Computed values

Q: What does HISS give for Ga$_{4}$AlAs$_{3}$N$_{2}$ [C2] (at 12 gigapascals)?
A: The lowest Γ-point phonon frequency excluding acoustic modes (imaginary reported as negative) is 116.1 cm⁻¹.

Task: estimate the r2SCAN meta-GGA result for lead zinc telluride (Pb$_{3}$Zn$_{2}$Te$_{5}$) [I-4m2].
Answer: lowest Γ-point phonon frequency excluding acoustic modes (imaginary reported as negative) -26.27 cm⁻¹

Task: estimate the MACE-MPA-0 (machine-learned potential) result for Mo$_{2}$CP [P6$_{3}$/mmc].
Answer: lowest Γ-point phonon frequency excluding acoustic modes (imaginary reported as negative) 91.15 cm⁻¹

Task: estimate the PET-OMat-S (machine-learned potential) result for intermetallic Pd$_{2}$In$_{3}$ [P-3m1] (under biaxial strain of -0.8% in the (0001) plane).
Answer: lowest Γ-point phonon frequency excluding acoustic modes (imaginary reported as negative) 78.45 cm⁻¹

Q: What does DFT (PBEsol) give for zinc cadmium telluride (ZnCdTe$_{2}$) [Pmc2$_{1}$]?
A: The lowest Γ-point phonon frequency excluding acoustic modes (imaginary reported as negative) is 29.62 cm⁻¹, the orientation-averaged phonon thermal conductivity at 300 K is 5.415 W/mK and the isotropic average of the lattice thermal conductivity tensor at 300 K in the absence of isotopic disorder is 5.515 W/mK.
Experiment gives Cd0.5Zn0.5Te (alloy, F-43m) a thermal conductivity of 2.473 W/(m K) (295 K, photopyroelectric diffusivity and effusivity).

Task: estimate the DFT (PBEsol) result for Al$_{2}$Se$_{2}$Te [I4$_{1}$md].
Answer: lowest Γ-point phonon frequency excluding acoustic modes (imaginary reported as negative) 43.86 cm⁻¹, mean electronic dielectric constant ε$_{∞}$ 6.310, orientation-averaged phonon thermal conductivity at 300 K 2.191 W/mK, in-plane (⊥ c) lattice thermal conductivity at 300 K 2.138 W/mK, c-axis lattice thermal conductivity at 300 K 2.297 W/mK and isotropic average of the lattice thermal conductivity tensor at 300 K in the absence of isotopic disorder 2.226 W/mK

Q: What does r2SCAN meta-GGA give for magnesium cadmium zinc sulfide (MgCdZnS$_{3}$) [R3m] (-2% uniaxial strain parallel to [11-20])?
A: The lowest Γ-point phonon frequency excluding acoustic modes (imaginary reported as negative) is 43.58 cm⁻¹, the mean electronic dielectric constant ε$_{∞}$ is 4.823 and the polarization-averaged long-wavelength refractive index is 2.196.

Q: What does HSE06 hybrid DFT give for TiIrAl4 [Cmmm]?
A: The lowest Γ-point phonon frequency excluding acoustic modes (imaginary reported as negative) is -52.43 cm⁻¹.

Q: What does SevenNet-0 (machine-learned potential) give for zinc yttrium tin nitride (ZnY$_{2}$SnN$_{4}$) [I-42m]?
A: The lowest Γ-point phonon frequency excluding acoustic modes (imaginary reported as negative) is 131.5 cm⁻¹.

Task: estimate the SevenNet-0 (machine-learned potential) result for magnesium ruthenium oxide (MgRuO$_{4}$) [Pnc2] (under biaxial strain of +0.8% in the (001) plane).
Answer: lowest Γ-point phonon frequency excluding acoustic modes (imaginary reported as negative) 124.0 cm⁻¹

Task: estimate the DFT (PBEsol) result for Ga$_{5}$AlP$_{4}$As$_{2}$ [P3m1].
Answer: lowest Γ-point phonon frequency excluding acoustic modes (imaginary reported as negative) 41.28 cm⁻¹, orientation-averaged phonon thermal conductivity at 300 K 23.47 W/mK, in-plane (⊥ c) lattice thermal conductivity at 300 K 28.64 W/mK, c-axis lattice thermal conductivity at 300 K 13.12 W/mK and isotropic average of the lattice thermal conductivity tensor at 300 K in the absence of isotopic disorder 23.98 W/mK

Q: What does HSEsol give for intermetallic AgSn$_{2}$ [Fm-3m] (under biaxial strain of +0.8% in the (111) plane)?
A: The lowest Γ-point phonon frequency excluding acoustic modes (imaginary reported as negative) is 90.69 cm⁻¹.

Q: What does DFT (PBEsol) give for LaCu2Ag3 [P6/mmm]?
A: The lowest Γ-point phonon frequency excluding acoustic modes (imaginary reported as negative) is 53.47 cm⁻¹, the ρ$_{ab}$ (phonon-limited, 300 K) is 40.57 uOhm cm, the ρ$_{c}$ (phonon-limited, 300 K) is 15.59 uOhm cm, the electron-phonon coupling constant λ is 0.470 and the electron MFP at 300 K is 4.850 nm.

Q: What does rVV10 give for Ti3S4Se2 [P3m1]?
A: The lowest Γ-point phonon frequency excluding acoustic modes (imaginary reported as negative) is 26.56 cm⁻¹.

Q: What does SevenNet-l3i5 (machine-learned potential) give for Pb$_{2}$SnSi$_{3}$C$_{6}$ [P1]?
A: The lowest Γ-point phonon frequency excluding acoustic modes (imaginary reported as negative) is 53.20 cm⁻¹.

Q: What does r²SCAN+D3(BJ) give for HfTiSe4 [P2/m] (-2% biaxial strain in the (100) plane)?
A: The lowest Γ-point phonon frequency excluding acoustic modes (imaginary reported as negative) is -54.08 cm⁻¹.

Task: estimate the HSE06 hybrid DFT result for intermetallic TiPtNiZn [I-4m2].
Answer: lowest Γ-point phonon frequency excluding acoustic modes (imaginary reported as negative) 138.5 cm⁻¹

Task: estimate the PET-OMat-S (machine-learned potential) result for Cu$_{2}$NiSiS$_{3}$Te [Cm].
Answer: lowest Γ-point phonon frequency excluding acoustic modes (imaginary reported as negative) 60.84 cm⁻¹

Q: What does DFT (PBEsol) give for cadmium gallium oxide [P-42m] (under biaxial strain of +1.2% in the (001) plane)?
A: The lowest Γ-point phonon frequency excluding acoustic modes (imaginary reported as negative) is 87.58 cm⁻¹, the mean electronic dielectric constant ε$_{∞}$ is 4.024 and the polarization-averaged long-wavelength refractive index is 2.006.

Q: What does r2SCAN meta-GGA give for B$_{2}$NP [I-42d] (at 1.5 gigapascals)?
A: The lowest Γ-point phonon frequency excluding acoustic modes (imaginary reported as negative) is 412.9 cm⁻¹, the orientation-averaged phonon thermal conductivity at 300 K is 191.2 W/mK, the in-plane (⊥ c) lattice thermal conductivity at 300 K is 197.1 W/mK, the c-axis lattice thermal conductivity at 300 K is 179.4 W/mK and the isotropic average of the lattice thermal conductivity tensor at 300 K in the absence of isotopic disorder is 206.5 W/mK.

Task: estimate the DFT-LDA result for BSi$_{2}$As [I-42d] (at 4.5 gigapascals).
Answer: lowest Γ-point phonon frequency excluding acoustic modes (imaginary reported as negative) 143.2 cm⁻¹

Task: estimate the CHGNet 0.3.0 (machine-learned potential) result for potassium lithium copper bromide (KLiCu$_{2}$Br$_{4}$) [I222] (-1% uniaxial strain parallel to [010]).
Answer: lowest Γ-point phonon frequency excluding acoustic modes (imaginary reported as negative) 19.63 cm⁻¹

Task: estimate the r2SCAN meta-GGA result for CdSnSSe [P-6m2] (on the lattice of CdPbSSe).
Answer: lowest Γ-point phonon frequency excluding acoustic modes (imaginary reported as negative) -34.87 cm⁻¹

Task: estimate the DFT (PBEsol) result for CaIn2SnO6 [R3] (at 9 GPa).
Answer: lowest Γ-point phonon frequency excluding acoustic modes (imaginary reported as negative) 136.2 cm⁻¹

Task: estimate the rVV10 result for SrPbCu$_{2}$O$_{2}$S$_{2}$ [P3m1].
Answer: lowest Γ-point phonon frequency excluding acoustic modes (imaginary reported as negative) 39.78 cm⁻¹

Task: estimate the DFT (PBEsol) result for SrCa$_{2}$SSe$_{2}$ [Immm] (under biaxial strain of -3.6% in the (001) plane).
Answer: lowest Γ-point phonon frequency excluding acoustic modes (imaginary reported as negative) 109.3 cm⁻¹, mean electronic dielectric constant ε$_{∞}$ 5.684 and polarization-averaged long-wavelength refractive index 2.384

Task: estimate the r²SCAN+D3(BJ) result for magnesium cadmium zinc telluride (MgCdZn$_{2}$Te$_{4}$) [Amm2].
Answer: lowest Γ-point phonon frequency excluding acoustic modes (imaginary reported as negative) 34.82 cm⁻¹, mean electronic dielectric constant ε$_{∞}$ 6.952 and polarization-averaged long-wavelength refractive index 2.637

Task: estimate the r2SCAN meta-GGA result for potassium thallium lead bromide (KTlPb$_{2}$Br$_{6}$) [R3] (keeping the KTlSn$_{2}$Br$_{6}$ lattice).
Answer: lowest Γ-point phonon frequency excluding acoustic modes (imaginary reported as negative) 32.83 cm⁻¹

Task: estimate the DFT (PBEsol) result for intermetallic La$_{2}$PtZn [Amm2].
Answer: lowest Γ-point phonon frequency excluding acoustic modes (imaginary reported as negative) 59.56 cm⁻¹, electron-phonon coupling constant λ 0.775 and electron MFP at 300 K 2.324 nm

Q: What does MACE-MPA-0 (machine-learned potential) give for Cd6HgSe3Te4 [R3m]?
A: The lowest Γ-point phonon frequency excluding acoustic modes (imaginary reported as negative) is 15.25 cm⁻¹.

Q: What does r2SCAN meta-GGA give for CsKYInCl$_{6}$ [R3]?
A: The lowest Γ-point phonon frequency excluding acoustic modes (imaginary reported as negative) is 34.01 cm⁻¹, the mean electronic dielectric constant ε$_{∞}$ is 2.880, the polarization-averaged long-wavelength refractive index is 1.697 and the birefringence (n$_{e}$ − n$_{o}$) is -0.028.

Task: estimate the PET-OMat-S (machine-learned potential) result for intermetallic SrMg$_{4}$Sc [F-43m] (+0.8% uniaxial strain parallel to [110]).
Answer: lowest Γ-point phonon frequency excluding acoustic modes (imaginary reported as negative) 100.5 cm⁻¹